{"formula": "MgTeO₄", "sg": "#65", "xc": "DD-r²SCANH with spin-orbit coupling", "calculated band gap [eV]": 4.16}
{"formula": "ZrW₈Al", "sg": "#83", "xc": "PBE", "calculated band gap [eV]": 0.00}
{"formula": "YSnF₇", "sg": "#4", "xc": "TASK", "calculated band gap [eV]": 7.60}
{"formula": "zinc-blende GaP", "sg": "#216", "xc": "HSE06@PBE", "calculated band gap [eV]": 2.25, "experiment": "band gap = 2.24 eV (300 K)"}
{"formula": "wurtzite HgS", "xc": "HSEsol", "calculated band gap [eV]": 0.40, "experiment": "HgS (phase not stated): band gap = 2.0 eV (pigment vermilion)"}
{"formula": "CdCl₂", "sg": "#166", "case": "biaxially strained by -1.2% in the (0001) plane", "xc": "revPBE+D3(BJ)", "calculated band gap [eV]": 3.71, "experiment": "unstrained CdCl2 (R-3m): band gap = 6.4 eV (single crystal, near-normal-incidence reflectance)"}
{"formula": "hcp Re", "xc": "optB88-vdW", "calculated band gap [eV]": 0.00, "experiment": "band gap = 0 eV (a metal, no gap)"}
{"formula": "YAlN2", "sg": "P3m1", "case": "at 3 GPa", "xc": "revTPSS", "calculated band gap [eV]": 1.78}
{"formula": "Rb₂GaCrI₆", "sg": "#2", "xc": "HSE06", "calculated band gap [eV]": 1.31}
{"formula": "NaTl₂GaF₆", "sg": "#225", "xc": "HSE06", "calculated band gap [eV]": 5.59}
{"formula": "body-centered cubic Rb", "case": "biaxially strained by +0.8% in the (111) plane", "xc": "r2SCAN", "calculated band gap [eV]": 0.00, "experiment": "unstrained Rb (Im-3m): band gap = 0 eV (a metal, no gap)"}
{"formula": "CsPb2InO6", "sg": "Cmcm", "xc": "r²SCAN+rVV10", "calculated band gap [eV]": 2.01}